DFT results

BeZnS2 (space group P-4m2), -3.6% uniaxial strain along [001], other dimensions held; DFT (PBE); theoretical band gap 3.11 eV
chalcopyrite copper aluminium ditelluride; DFT (PBE); theoretical band gap 1.03 eV [expt.: band gap = 2.06 eV]
CaHgO₂ (space group R3̄m, rhombohedral); G0W0 with spin-orbit coupling; theoretical band gap 4.31 eV
Mg₄As₂S (space group P3m1, trigonal); DFT (PBEsol); theoretical band gap 0.00 eV